Computed values

* TaP (Cmcm), +2% biaxial strain in the (001) plane: DFT-r2SCAN volume 16.1 Å³ per atom
* AsGa3N2 (#156), +1% biaxial strain in the (10-10) plane: DFT-HSE06 volume 14.9 Å³ per atom
* Ta2V (#139): MS-PBEl volume 16.3 Å³ per atom
* Sc6Rh2Ag (Immm): DFT-r2SCAN volume 20.7 Å³ per atom
* BrK6O5Sb (#216): r²SCAN+rVV10 volume 24.7 Å³ per atom
* A-type Lu2O3: DFT-HSE06 volume 12.8 Å³ per atom; vs expt.: Lu2O3 (I213): volume = 13.94 Å³/atom (diffraction)
* CdHg3S4 (#7): DFT-PBEsol volume 25.3 Å³ per atom
* Pb5Se3SnTe3 (#156): DFT-PBEsol volume 30.5 Å³ per atom